r2SCAN meta-GGA gives KPb₃ in Pm-3m a ΔEf of -0.12 eV per atom. DFT (PBEsol) predicts that CoCuAl₃ in P3m1 has a K0 of 133 GPa. PBE+D3(BJ) gives a two-dimensional structure of ZrSSe (2L, θ = 180°, S atop Se) a bilayer binding energy of 0.280 J m⁻². PET-OMAD-S (machine-learned potential) predicts that B1 rubidium chloride has an isotropic shear modulus μ (Hill approximation) of 8.41 GPa, a VRH Young's modulus of 21.54 GPa, a C11 of 37.85 GPa, a C12 of 5.57 GPa, a C44 of 5.27 GPa and a νH of 0.280. In experiments on it, the shear modulus is 7.73 GPa (rock salt, 300 K, Hill average from single-crystal stiffnesses, ultrasonic pulse), the Young's modulus is 21 GPa (cubic, polycrystal, 293 K), the C11 is 36.1 GPa (single crystal, 300 K), the C12 is 6 GPa (rocksalt), the C44 is 4.7 GPa (295 K) and the Poisson's ratio is 0.268 (298.15 K). DFT (PBE) predicts that AlVO₃ in R32 has a largest atomic magnetic moment of 1.48 μ_B, a magnetisation μ0M of 0.49 T, an absolute value of the spin polarization at EF of 100 % and an energy of the lowest non-ferromagnetic order relative to the ferromagnetic state of 4.2 meV per magnetic atom. optB88-vdW gives the neutral Zn vacancy (site 1 of 3) in ordered Mg₀.₅Zn₀.₅O in P3m1 (simulation box of 36 atoms) a net spin magnetisation per cell of 1.933 μ_B and a largest local magnetic moment (spin contribution) of 0.380 μ_B. r2SCAN+U fit to orders predicts that K₄ScCr₂F₁₂ in Fdd2 (transition: Néel) has a Néel temperature in the mean-field approximation from a fit to the energies of magnetic configurations of 115 K, a θCW (fit to energies of magnetic configurations) of 60 K, a magnon bandwidth W from a fit to the energies of magnetic configurations of 30 meV and a spin-wave velocity vsw from exchange constants fitted to different magnetic orders of 3.1 km/s. r2SCAN meta-GGA gives CaGa in Cmcm a planar-surface αs of 41 %, a −Re(ε)/Im(ε) at a wavelength of 555 nm of 0.36, a reflectance at 555 nm of 54 %, a visible light transmission (VLT) at 10 nm film thickness of 33 %, a ΔR between polarizations at 555 nm of 7 points and a principal plasma energy ratio ħω_p,mid/ħω_p,max of 0.46. r2SCAN+rVV10 gives BaMnPF in P4/nmm a crystallographic density Dx of 4.95 g/cm3, an E_hull (compound itself excluded from the hull) of -19 meV/atom and a cohesive energy of 4.79 eV per atom. r2SCAN meta-GGA predicts that HfCuGa in P6₃/mmc has a crystallographic density Dx of 10.80 g/cm3, a cohesive energy of 4.79 eV per atom and a DOS at the Fermi level of 0.62 per eV per atom. r2SCAN+U gives NaFe₁₁O₁₆ in Cm an average volume per atom of 11.0 Å³ per atom. r2SCAN meta-GGA predicts that Sc₃OsAl₃Si₂ in P-62m has a K0 of 118 GPa.